{"formula": "Sc2Hf3TiN6", "sg": "#12", "xc": "DFT (r2SCAN)", "remark": "metallic, and in good metals electrons carry most of the heat", "B/G": 1.36, "longitudinal sound velocity vL [km s⁻¹]": 7.27, "shear sound velocity [km s⁻¹]": 4.43, "Debye-averaged speed of sound [km s⁻¹]": 4.89, "θD [K]": 651, "theoretical minimum κL [W/(m·K)]": 1.8}
{"formula": "RuAgBi2O6", "sg": "#146", "xc": "hybrid DFT (HSE06)", "remark": "doubtful", "average volume per atom [Å^3/atom]": 14.3}
{"formula": "NiPdGa2", "sg": "#4", "xc": "DFT (r2SCAN)", "density of states at the Fermi level [per eV per atom]": 0.30}
{"formula": "In0.625Ga0.375As0.5P0.5–InP heterointerface (substrate: InP(001))", "xc": "HSE06 + spin-orbit coupling", "conduction band offset (InP relative to In0.625Ga0.375As0.5P0.5) [eV]": 0.126, "valence band offset (In0.625Ga0.375As0.5P0.5 relative to InP) [eV]": 0.279, "calculated Eg(In0.625Ga0.375As0.5P0.5) [eV]": 0.980, "calculated Eg(InP) [eV]": 1.38}
{"formula": "M-LiTa3O8", "case": "positive charge carriers (holes)", "xc": "r²SCAN + spin-orbit coupling", "Seebeck coefficient at 600 K and a carrier concentration of 1e+18 cm⁻³ [μV/K]": 749, "Seebeck coefficient at 600 K and a carrier concentration of 1e+19 cm⁻³ [μV/K]": 551, "Seebeck coefficient at 600 K and a carrier concentration of 1e+20 cm⁻³ [μV/K]": 354, "Seebeck coefficient at 600 K and a carrier concentration of 1e+21 cm⁻³ [μV/K]": 172}
{"formula": "Ca2Rh5AgB2", "sg": "P4/mbm", "xc": "DFT (r2SCAN)", "EFG tensor eigenvalue Vzz for Ca [×10²¹ V/m²]": 4.70, "Ca quadrupolar asymmetry parameter ηQ": 0.44, "magnitude of the Ca quadrupole coupling constant [MHz]": 4.63, "highest ν_NQR(Ca) [MHz]": 0.973, "EFG tensor eigenvalue Vzz for Ag [×10²¹ V/m²]": -3.85, "Ag quadrupolar asymmetry parameter ηQ": 0.00}
{"formula": "MnSnF4", "sg": "P-1", "xc": "the RPA on the spins' coupling (on r²SCAN+U's orbitals)", "RPA ferromagnetic stabilization energy [meV per magnetic atom]": -9, "superexchange interaction via one bridging anion in the random-phase approximation [meV]": -2.3}
{"formula": "Hf4SnS3Se7", "sg": "#156", "case": "+0.8% strain applied along the [1-100] axis", "xc": "BEEF-vdW", "calculated band gap [eV]": 0.28}
{"formula": "Si2CN4 (100)/Ag (111) interface", "xc": "r²SCAN+rVV10", "remark": "an idealized interface; this method failed its lab check", "clamped-ion inverse interface capacitance [m²/F]": -2.3, "ΔEOT in the optical (ion-clamped) limit [angstrom]": -0.8}
{"formula": "W4STe7", "sg": "#156", "xc": "DFT-LDA", "remark": "doubtful: it includes the strain energy of another functional's geometry", "formation enthalpy [eV/atom]": -0.14}
{"formula": "BaGdCo2O5", "sg": "P4/mmm", "xc": "r²SCAN, with independent particles", "k (film, λ = 193 nm)": 0.59, "thin-film refractive index (n) at λ = 193 nm": 2.10, "film thickness required to reach an optical density of 3 at 193 nm [nm]": 178}
{"formula": "NiIrPt2", "sg": "Cmmm", "xc": "DFT (r2SCAN)", "density of states at the Fermi level [per eV per atom]": 0.75}
{"formula": "calcium metavanadate (CaV2O6)", "sg": "#15", "xc": "DFT (r2SCAN)", "shear modulus [GPa]": 18.9, "Young's modulus [GPa]": 48.6, "Poisson ratio": 0.29, "ρ [g/cm3]": 2.75, "bulk modulus −V(∂P/∂V) [GPa]": 37.1, "universal elastic anisotropy index": 2.2, "experiment": "CaV2O6 (C2/m): bulk modulus = 49.1 GPa (powder, high-pressure synchrotron X-ray diffraction)"}
{"formula": "Ca2HfO4", "sg": "Pbam", "xc": "the Wannier-Mott model (on r²SCAN's masses and permittivity)", "exciton binding energy in the hydrogenic Wannier model [eV]": 0.502, "Wannier-Mott exciton radius [angstrom]": 3.8}
{"formula": "LaCuW2O8", "sg": "P-1", "case": "holes", "xc": "r²SCAN + spin-orbit coupling", "remark": "The undoped crystal's own electrons and holes change the coefficient by 10 μV/K or more up to 10¹⁸ per cm³ at 900 K, and the second set's often at heavier doping and lower temperature too. Those values hang on the gap, and on giving electrons and holes the same relaxation time. r2SCAN usually makes a gap too narrow. HSE06 gives these bands a gap of 2.64 eV", "Seebeck coefficient at 300 K and a carrier concentration of 1e+18 cm⁻³ [μV/K]": 695, "Seebeck coefficient at 300 K and a carrier concentration of 1e+19 cm⁻³ [μV/K]": 497, "Seebeck coefficient at 300 K and a carrier concentration of 1e+20 cm⁻³ [μV/K]": 299, "Seebeck coefficient at 300 K and a carrier concentration of 1e+21 cm⁻³ [μV/K]": 107}
{"formula": "Ba3YScS6", "sg": "#167", "case": "T/K = 300", "xc": "r²SCAN+rVV10", "phonon frequency at 50% of cumulative κ_lat (grain size 100 nm) [1/cm]": 54, "phonon frequency at 90% of cumulative κ_lat (grain size 100 nm) [1/cm]": 206}